rVV10 run on Sn3ZrSe8 [P-3m1, no. 164] finished: formation energy = -0.55 eV per atom
RPA@r2SCAN run on TiTa2Cu [P4mm, no. 99] finished: formation energy = 0.07 eV per atom
DFT-LDA run on VRh [Pm-3m, no. 221] finished: formation energy = -0.13 eV per atom
revTPSS run on bowieite (Rh2S3) finished: formation energy = -0.44 eV per atom [expt.: formation enthalpy -0.54 eV/atom (298 K, thermochemical tables)]